Computed values

HfN2Zn [P63mc] / DD-r2SCANH with spin-orbit coupling / theoretical band gap: 3.31 eV
S3SeSnV [P21/m], 2D form, 2-layer slab / GGA-PBE / magnetic moment: 0.14 μB/atom
K2NiF4-type Ca2O4Si / HSE06 / theoretical band gap: 6.14 eV
wurtzite MgTe [P63mc], +2.4% biaxial strain in the (11-20) plane / GGA-PBE / lattice constant a: 4.666 Å / lattice constant c: 7.679 Å / density: 3.566 g/cm³ / mean distance to the nearest neighbour: 2.832 Å / shortest distance from Te to its first shell of neighbours: 2.832 Å / longest distance from Te to its first shell of neighbours: 2.861 Å [measured: unstrained MgTe (P63mc): a = 4.54, c = 7.395 Å; unstrained MgTe (hexagonal, P63mc): density 3.86 g/cm³]
InGa2PAs2 [I-4m2] / GGA-PBEsol (remark: without LO-TO splitting) / highest zone-center phonon: 334 cm-1
zinc-blende InP [F-43m] / r²SCAN / bulk modulus: 68 GPa [measured: bulk modulus 71 GPa (cubic)]
GePdSi [P4/nmm] / MACE-MPA-0 (machine-learned potential) / lowest optical phonon at the zone centre (negative if imaginary): -143.7 cm⁻¹
BaNbO3 [P63/mmc] / MACE-MPA-0 (machine-learned potential) / bulk modulus: 135 GPa
WSe2 grown at 1100 °C (anion share 0.66) with Nb at a doping level of 10^20.6 cm⁻³ / VASP (PBEsol with hybrid band edges) (remark: in holes, at the solubility limit) / log10 of the doping limit per cm³: 20.86
Ba2ClN [R-3m] / GGA-PBEsol / lowest optical phonon at the zone centre (negative if imaginary): 66.40 cm⁻¹
FeI3 [R-3] / r2SCAN+U+rVV10 / volume: 35.2 Å³/atom
Co2V2O7 [Fdd2] / r2SCAN+U / volume: 12.9 Å³/atom [measured: Co2V2O7 (P21/c): volume 11.71 Å³/atom (diffraction)]
Cu2La [P6/mmm], with the lattice vectors of LaGa2 / LDA / elastic constant C13: 24.58 GPa / elastic constant C33: 51.67 GPa / elastic constant C44: 5.62 GPa / Poisson's ratio (Hill average): 0.428 / longitudinal speed of sound in a polycrystal: 2.801 km/s / transverse speed of sound in a polycrystal: 0.995 km/s
Al3CeZn6 [Cmcm] / r²SCAN (remark: the magnetic order is undecided) / magnetic moment: 0.00 μB/atom
I2O4SSn [P4/nmm] / r2SCAN+rVV10 / quadrupole splitting of ¹¹⁹Sn: 2.22 mm/s
O6PbSb2 [P-31m] / AM05 / volume: 15.2 Å³/atom [measured: volume 14.54 Å³/atom (diffraction)]